DFT results

YBiSe3 (space group #11) | HSE06+SOC | S (undoped, 600 K): -59 μV/K | S (undoped, 900 K): -59 μV/K
Sr2YZrO6 (space group #14) | r2SCAN | d ln μ/d ln V of the magnetic moment μ: 0.32 | bulk modulus (K): 127 GPa
Pm-3n Mo3Si(100) on R-3m BaTiF6(01-12) | r2SCAN+rVV10 (remark: this method failed a lab check: work of separation) | work of separation (WoS): 0.69 J m⁻²
non-crystalline HfSiOx (Hf:Si = 58:42) | r2SCAN+rVV10 (remark: a learned potential made the glass) | average Born dynamical charge of hafnium: 4.73 e | average Born dynamical charge of oxygen: -2.11 e | average Born dynamical charge of silicon: 3.53 e
Ba4Pd2Ag (space group Cm) | r2SCAN | ρλ product along the least favorable axis: 68.3 ×10⁻¹⁶ Ω m²
hexagonal gallium nitride, W_Ga | HSE06 (remark: further charges may be stable) | transition level ε(3+/2+) measured from the VBM: 1.44 eV | transition level ε(3+/2+) measured down from the CBM: 1.76 eV | transition level ε(2+/+) measured from the VBM: 1.90 eV | transition level ε(2+/+) measured down from the CBM: 1.29 eV
CdHgMn2S4 (space group #121) | r2SCAN | maximum local spin moment: 4.410 Bohr magnetons
BaCa2Rh (space group #63) | r2SCAN | Im ε_inter at ħω = 3 eV: 7.5 | Im ε_inter at ħω = 5 eV: 2.6
eta-carbide-type Zr4Pt2O | r2SCAN | Zr 4d orbital occupancy per atom: 2.9 | centre of gravity of the occupied Zr 4d states with respect to the Fermi energy: -2.77 eV | Pt 5d orbital occupancy per atom: 8.8 | centre of gravity of the occupied Pt 5d states with respect to the Fermi energy: -4.31 eV | O 2p orbital occupancy per atom: 4.9 | centre of gravity of the occupied O 2p states with respect to the Fermi energy: -7.11 eV
Ni2GaSb (space group #187), in the Ni2SnSb lattice | r2SCAN | basal-plane resistivity due to electron-phonon scattering at 300 K: 8.787 μΩ·cm | phonon-limited resistivity along the c axis at 300 K: 24.15 μΩ·cm | total EPC strength λ: 0.393 | electronic mean free path ℓ at 300 K: 8.533 nm
α-zinc chloride | HSE06, without spin-orbit coupling | theoretical photodiode band gap: 5.66 eV
B2NP (space group P-4m2), +1.5% biaxial strain in the (110) plane | r2SCAN | lowest zone-center optical phonon frequency (negative if imaginary): 262.8 cm⁻¹
LiCoSi2O6 (space group #146) | G0W0+BSE | photon energy of the first optically allowed exciton resonance: 5.150 eV
Ba2Au (space group I41/amd), Pt substituting for Au, 1 in 8 | SG4 | electronic DOS in a window of about ±0.4 eV centered on the Fermi energy: 0.819 states/eV per atom
ilmenite-type zinc metatitanate | r2SCAN | bulk modulus B: 194 GPa
V5S8 (pentavanadium octasulfide) (space group #12), Ga_S (site 2 of 3), x_Ga = 3.12% | PBEsol | cell length a: 11.18 Å | cell parameter along the b axis: 6.440 Å | length of lattice vector c: 7.860 Å | volume change per atom: 0.103 %
Eu2Re6S11 (space group #167) | r2SCAN | average Bader volume of Eu: 20.8 Å3 | average Bader volume of Re: 13.3 Å3 | average Bader volume of S: 23.0 Å3
TiMoN2 (space group #123) | MACE-MPA-0 (machine-learned potential) | G_Hill: 79.70 GPa | Hill Young's modulus EH: 218.4 GPa | stiffness matrix element C11: 402.0 GPa | stiffness matrix element C12: 305.8 GPa | stiffness matrix element C13: 143.0 GPa | stiffness matrix element C33: 534.5 GPa
SiC (silicon carbide) (space group #12), under uniaxial strain of -1.2% in the [100] direction | PBE0 | V/N: 11 Å³/atom [lab value: unstrained SiC (R3m): volume 10.36 Å³/atom (diffraction)]
ScMgAgAl (space group #216) | r2SCAN | intensity reflection coefficient at 450 nm: 41 % | intensity reflection coefficient at 550 nm: 46 % | intensity reflection coefficient at 633 nm: 52 % | intensity reflection coefficient at 650 nm: 52 %
Ca2Pt3O8 (space group #166), electrons | HSE06+SOC | (PF/τ)_max (300 K): 24 ×10¹⁰ W/(m K² s) | (PF/τ)_max (600 K): 34 ×10¹⁰ W/(m K² s) | (PF/τ)_max (900 K): 35 ×10¹⁰ W/(m K² s)
BeSnSb2 (space group #122), (101) face, terminated by half a layer of Sb over Sn, from the bulk band edges | HSE06 | surface ionisation energy: 4.6 eV
Zn2SSe (space group #156), uniaxial [0001] strain of +2.25%, laterally clamped | MACE-MPA-0 (machine-learned potential) | strain energy Es: 4.167 meV/atom | uniaxial tensile stress (negative in compression): 2.633 GPa
SrS2 (strontium disulfide) (space group #140), As_S, at the chemical potential limit most favorable to the defect | r2SCAN with HSE06 band edges | formation energy in the +1 charge state with the Fermi level at the valence band maximum: 2.33 eV | formation energy in the 0 charge state with the Fermi level at the valence band maximum: 2.35 eV | formation energy in the -1 charge state with the Fermi level at the valence band maximum: 3.15 eV